crystal  space group  case  theory  remark  result  experiment
tetragonal In2TeSe2  No. 109  v_In defect  r²SCAN+rVV10 with HSE06 band edges  -  trap level Et − Ev (+1/−1) 0.79 eV; trap depth Ec − Et (+1/−1) 1.41 eV; trap level Et − Ev (−1/−3) 1.77 eV; trap depth Ec − Et (−1/−3) 0.43 eV  -
orthorhombic CsCeHgTe3  No. 63  -  r²SCAN+rVV10 shifted to the HSE06 gap  -  computed E_onset − Eg 0.71 eV; direct absorption edge (α = 10 μm⁻¹) 3.12 eV; α at 589 nm (direct transitions only) 0.30 per μm; ideal solar cell efficiency for a 0.5 μm thick absorber with direct absorption only 8.7 %  -
tetragonal Mn2FeSnN  No. 123  -  r²SCAN  -  bulk resistivity times mean free path along the axis where the product is largest 18.5 ×10⁻¹⁶ Ω m²; transport spin polarization Pt 30 %  -
orthorhombic NaLiCaCl4  No. 74  -  HSE  -  computed band gap 6.9 eV  -
Ti3CoIr2Ga2Al  Amm2  -  r²SCAN  metallic, and in good metals electrons carry most of the heat  B/G 2.09; speed of longitudinal sound waves 5.66 km/s; vt 3.06 km/s; Debye sound velocity vD 3.42 km/s; Debye temperature (ΘD) 417 K; lower limit of lattice thermal conductivity 1.1 W m⁻¹ K⁻¹  -
trigonal Sb4AsTe7  No. 164  -  r²SCAN+D4  -  volume 32 Å3/atom  -
hexagonal Cr4GaAlC2  No. 187  -  r²SCAN  -  Drude plasma energy ħΩ_p 2.66 eV; square root of the mean-square Fermi velocity 2.61 ×10⁵ m/s; figure of merit ρ0λ 19.0 ×10⁻¹⁶ Ω m²; plasma frequency along the direction where it is lowest 1.67 eV; plasma frequency along the direction where it is highest 3.04 eV; ρλ product along the best axis 15.1 ×10⁻¹⁶ Ω m²  -
monoclinic FeO  No. 15  -  r²SCAN+U  -  maximum local magnetic moment 3.40 μ_B; net magnetization 0.00 T; energy change from FM to the most stable non-FM ordering -53 meV per magnetic atom  FeO (Fm-3m): ordered moment 4.03 μB (for Fe, for the composition Fe₀.₉₉O, at 8 K, by neutron diffraction, on a powder)
monoclinic Fr4AmO4  No. 12  -  r²SCAN+rVV10  -  formation enthalpy -1.9 eV per atom  -
monoclinic Y2SnS4  No. 12  -  r²SCAN+rVV10 shifted to the HSE06 gap  -  computed E_onset − Eg 0.65 eV; direct absorption edge (α = 10 μm⁻¹) 2.63 eV; α at 589 nm (direct transitions only) 0.00 per μm; ideal solar cell efficiency for a 0.5 μm thick absorber with direct absorption only 12.4 %  -
trigonal MgZnNiTi3O9  No. 143  T/K = 600  r²SCAN+U  -  cubic anharmonic force as a percentage of the harmonic force at classical thermal displacements 21; percent of heat-carrying phonon scattering due to four-phonon processes 13; tunnelling contribution as a percentage of thermal conductivity 34  -
monoclinic Co3Se4O10Cl2  No. 12  -  r²SCAN+U  -  NN Se–O separation 1.66 Å; NN Co–O separation 2.06 Å; NN Co–Cl separation 2.42 Å  -